crystal; space group; case; theory; remark; result; observed
La6PtGa2; P-62m; -; DFT (r2SCAN); -; "ε2 at 0.5 eV excluding the intraband (Drude) term 108; ε2 at 0.75 eV excluding the intraband (Drude) term 68; ε2 at 1 eV excluding the intraband (Drude) term 49; ε2 at 1.25 eV excluding the intraband (Drude) term 38; ε2 at 1.5 eV excluding the intraband (Drude) term 31; ε2 at 2 eV excluding the intraband (Drude) term 19"; -
NpO3; I4/mcm; -; r²SCAN shifted to the HSE06 gap; -; "n(0) 2.07; high-frequency dielectric constant 4.27; refractive index at 589 nm 2.14; long-wavelength Δn 0.221; birefringence value (Δn) at λ = 589 nm 0.264; V-number 20"; -
CaRh2B2; I4/mmm; -; DFT (r2SCAN); -; atomic volume 14.6 A^3/atom; CaRh2B2 (Fddd): volume = 14.29 Å³/atom (diffraction)
Sr3LuFeO6; R-3c; -; hybrid DFT (HSE06); -; theoretical energy gap 3.42 eV; -
C16H12N2O8; P-1; point defect F_O, site 2i at 0.31 0.17 0.72; r²SCAN+rVV10 with HSE06 band edges; -; "no-phonon line energy for electron trapping by the defect in charge state +1 2.40 eV; reorganisation energy λ for electron capture by a centre of charge +1 0.25 eV; average phonon energy ⟨ħω⟩ for electron trapping at a defect of charge +1 121 meV; configuration-coordinate crossing-point barrier for electron capture by the +1 charge state 4.57 eV; emission peak energy for radiative electron capture in charge state +1 2.14 eV; PL FWHM (300 K, electron capture, initial charge +1) 0.42 eV"; -
Ge3SeTe2; Immm; -; BLYP; doubtful: the gap is so narrow that the bands may be inverted; directional harmonic mean hole mass ⟨1/mh*⟩⁻¹ 0.033 m₀; -
Cr2VTe6; C2/m; -; r²SCAN+rVV10; -; "magnitude of CQ(V) 2.29 MHz; highest-frequency V NQR line 0.488 MHz"; -
TaNb2MoW12; Fmmm; -; DFT (r2SCAN); -; atomic volume 16.2 A^3/atom; -
Sr2Rh2Al; C2/c; -; DFT (r2SCAN); -; "ε2 at 0.5 eV excluding the intraband (Drude) term 51; ε2 at 0.75 eV excluding the intraband (Drude) term 33; ε2 at 1 eV excluding the intraband (Drude) term 18; ε2 at 1.25 eV excluding the intraband (Drude) term 17; ε2 at 1.5 eV excluding the intraband (Drude) term 17; ε2 at 2 eV excluding the intraband (Drude) term 17"; -
MgAg8In2(001) slab; C2/m; 12.6 Å film; DFT-PBEsol; doubtful; D(E) averaged from about 0.2 eV below to about 0.2 eV above EF 0.323 states/eV per atom; -
SrPd2P4; Fddd; -; DFT (r2SCAN); -; "wavelength of the reflectance dip 390 nm; dip reflectance 35 %"; -
PdCu2Al(110) slab; F-43m; 8.3 Å film; DFT (r2SCAN); -; work function 4.81 eV; -
Ca2AuO2Cl; R-3m; -; DFT (r2SCAN); -; "lowest zone-centre optic mode frequency (negative when imaginary) 69.59 cm⁻¹; κl,avg (300 K) 4.731 W/m-K; κL perpendicular to c at 300 K 5.328 W/m-K; c-axis phonon thermal conductivity κph at T = 300 K 3.538 W/m-K; κl,avg (300 K, no isotope scattering) 4.785 W/m-K"; -
RuZn7; Fm-3m; -; DFT (r2SCAN); -; relative change in magnetic moment per unit volumetric strain, (dM/M)/(dV/V) 10.9; -
InPS; P2_13; -; DFT (r2SCAN); -; atomic volume 21.4 A^3/atom; -
Zr2BeAl3; P6_3/mmc; -; DFT (r2SCAN); -; "mass density 4.55 g/cm³; energy above the convex hull of competing phases 34 meV atom⁻¹; E_coh 4.82 eV/atom; N(EF) 0.46 per eV per atom"; -